Simulation summary

Au₄Sr [No. 12] was studied in DFT (r2SCAN), where its plasma frequency ωp equals 5.38 eV, its rms band velocity at the Fermi level equals 9.18 ×10⁵ m/s, its product of resistivity and mean free path equals 16.1 ×10⁻¹⁶ Ω m², its lowest free-carrier plasma energy equals 4.89 eV, its maximum plasma frequency equals 6.12 eV and its product of bulk resistivity and mean free path (ρ0λ) along the optimal axis equals 12.7 ×10⁻¹⁶ Ω m².

Within r²SCAN with HSE06's shift, amorphous In56Sn36Ge8 oxide (remark: a learned potential made the glass) is found to have a refractive index (633 nm) of 2.091.

FePd3 [P63/mmc] was studied in DFT (r2SCAN), where its shear modulus equals 48.8 GPa, its Young's modulus equals 134 GPa, its Poisson's ratio (μ) equals 0.38, its density equals 10.8 g/cm^3, its bulk modulus −V(∂P/∂V) equals 185 GPa and its universal elastic anisotropy index equals 0.52. Experiment gives FePd3 (atomically ordered cubic (Cu3Au type), Pm-3m) a bulk modulus of 188 GPa (single crystal, high-pressure single-crystal neutron diffraction).

Bi12SiO20 [I23] was studied in DFT (r2SCAN), where its maximum polar LO phonon wavenumber equals 848 cm^-1.

Within DFT (r2SCAN), Fe₄Si₄YZr [No. 123] is found to have a mean-field ordering temperature of 1770 K, a Weiss temperature of 1770 K and an energy span of the magnon dispersion of 862 meV.

PbBiCu4FeS6 [Pmc21] was studied in DFT (r2SCAN), where its Pb 6s electron count per atom (filled states) equals 2.0, its occupied Pb 6s band center relative to the valence band maximum equals -7.96 eV, its Pb 6p electron count per atom (filled states) equals 1.5, its Bi 6s electron count per atom (filled states) equals 1.9, its occupied Bi 6s band center relative to the valence band maximum equals -10.87 eV and its Bi 6p electron count per atom (filled states) equals 2.3.

Within hybrid DFT (HSE06), ScZrW4 [F-43m] (-1.5% biaxial strain in the (111) plane) is found to have a calculated energy gap of 0.00 eV.

Within DFT (r2SCAN), CoMn₅ [No. 65] (remark: metallic, and in good metals electrons carry most of the heat) is found to have a K/G of 1.50, a longitudinal acoustic velocity of 5.11 km/s, a transverse sound velocity of 3.04 km/s, a vm of 3.36 km/s, a θD of 420 K and a minimum lattice thermal conductivity of 1.1 W m⁻¹ K⁻¹.